Calculated properties

barringerite (Fe2P) / rev-vdW-DF2 / local spin moment on Fe: 2.13 μB [expt.: ordered moment = 1.7 μB (single crystal, for Fe, 77 K, polarized neutron diffraction at liquid-nitrogen temperature)]
β-FeB [Pnma] / MS2 / local spin moment on Fe: 1.30 μB [expt.: ordered moment = 1.1 μB (for Fe, 4 K, magnetisation)]
FeSO4 [Pnma] / LAK / local spin moment on Fe: 3.43 μB [expt.: FeSO4 (orthorhombic, Cmcm): ordered moment = 4.1 μB (for Fe, 4.2 K)]
spinel MnFe2O4 [Fd-3m], on the r2SCAN+U structure / r2SCAN with its own U and V / local spin moment on Fe: 4.06 μB [expt.: ordered moment = 3.78 μB (spinel, for Fe, 300 K, octahedral B site, neutron diffraction)]
roaldite (Fe4N) / revPBE+D3 / local spin moment on Fe: 2.99 μB [expt.: ordered moment = 3 μB (perovskite type, for Fe, Fe(e) site)]
orthorhombic FeHoO3 [Pnma] / HSE06 hybrid DFT (remark: 4f moments left out) / local spin moment on Fe: 3.98 μB [expt.: ordered moment = 4.6 μB (for Fe, neutron diffraction)]